Simulation summary

SrPd3Ga2 in P6/mmm, hexagonal | DFT-r2SCAN | second-order elastic constant C11 169 GPa | second-order elastic constant C12 64.7 GPa | second-order elastic constant C13 79.8 GPa | second-order elastic constant C33 222 GPa | second-order elastic constant C44 51.1 GPa
Rb3OsO4(OH)2 in P21/m, monoclinic | DFT-r2SCAN | principal component of the electric field gradient at the hydrogen site 3.92 ×10²¹ V/m² | η of the EFG at H 0.05 | unsigned quadrupole coupling constant (QCC) of H 0.271 MHz | maximum hydrogen nuclear quadrupole resonance (NQR) frequency 0.207 MHz
Sr3Ga3Ge2SbO14 in P321, trigonal | DFT-r2SCAN | percent a-axis strain at 1% volumetric strain 0.39 | linear strain along c (%) per 1% increase in volume 0.22
CaTi2O5 in Pbam, orthorhombic, aluminum dopant on a titanium site, Wyck. 4e, frac. coords [0, 0, 0.24] | r2SCAN with HSE06 band edges (remark: further charges may be stable) | emission linewidth at 300 K for electron capture by the 0 charge state 0.71 eV
HgCd3As2Br2 in P2/m, monoclinic | r2SCAN+rVV10 | density 6.16 g/cm³ | crystal binding energy relative to isolated atoms 2.18 eV atom⁻¹
K3ScSb2Se6 in C2/m, monoclinic, 121Sb Mössbauer effect | r2SCAN+rVV10 | Sb isomer shift relative to InSb -8.26 mm/s | Sb quadrupole coupling constant 0.37 mm/s | principal component of the electric field gradient at the antimony site -0.84 ×10²¹ V/m² | η of the EFG at Sb 0.03
CuTlSSe in I212121, orthorhombic | DFT-r2SCAN | frequency of the lowest Γ-point optical mode (negative values denote imaginary frequencies) 49.31 1/cm
AgBiOSe in P4/nmm, tetragonal, -3% (110) biaxial strain | DFT (LDA) (remark: doubtful: the gap is so narrow that the bands may be crossed or inverted) | computed minimum direct band gap 0.468 eV
marcasite-type OsTe2, p-type transport | r2SCAN + SOC (remark: The undoped crystal's own electrons and holes change the coefficient by 10 μV/K or more up to 10¹⁹ per cm³ at 900 K, and the second set's often at heavier doping and lower temperature too. Those values hang on the gap, and on giving electrons and holes the same relaxation time. r2SCAN usually makes a gap too narrow. HSE06 gives these bands a gap of 1.07 eV) | 300 K Seebeck coefficient when doped to 1e+18 carriers per cubic centimeter 463 μV/K | 300 K Seebeck coefficient when doped to 1e+19 carriers per cubic centimeter 270 μV/K | 300 K Seebeck coefficient when doped to 1e+20 carriers per cubic centimeter 113 μV/K | 300 K Seebeck coefficient when doped to 1e+21 carriers per cubic centimeter 73 μV/K
BaPtAs in P213 | HSE06 + SOC | thermoelectric power of the undoped crystal at 300 K 21 μV/K | thermoelectric power of the undoped crystal at 600 K 13 μV/K | thermoelectric power of the undoped crystal at 900 K -4 μV/K
TlLaGeSe4 in Pbca, orthorhombic, thallium vacancy, Δμ at the growth limit of lowest defect ΔH_f | r2SCAN+rVV10 with HSE06 band edges (remark: further charges may be stable) | ΔH_f (E_F = E_VBM + E_g/2) -0.03 eV
beta-LiGaO2 | DFT-r2SCAN | density 4.19 g/cm³ | formation energy with respect to competing phases -86 meV/atom | crystal binding energy relative to isolated atoms 4.71 eV atom⁻¹ [expt.: density 4.19 g/cm³ (orthorhombic, class 2mm)]
rhombohedral perovskite LaCuO3, [0001] axis strained uniaxially by +1.2% | PET-OMat-S (machine-learned potential) | atomic volume 11.8 Å^3/atom [expt.: unstrained LaCuO3 (R-3c): volume 11.54 Å³/atom (diffraction)]
K2Sc2As2O in I4/mmm, tetragonal | DFT-r2SCAN | dE_g/dP -15.1 meV/GPa | computed derivative of the band gap with respect to ln V 0.55 eV | computed a_V (lowest direct gap) 1.03 eV | modulus of hydrostatic compression 36.7 GPa
ScCrNbO6 in P-31c | r2SCAN+U | shear modulus 46.9 GPa | E-modulus 130 GPa | Poisson's ratio 0.38 | density 4.76 g/cm³ | modulus of hydrostatic compression 178 GPa | elastic anisotropy index Aᵁ 7.8
CsAtCl6 in R-3m | r2SCAN+rVV10 | convex hull distance ΔE_hull 0.0 meV/atom | density 3.62 g/cm³ | formation energy with SOC -0.956 eV atom⁻¹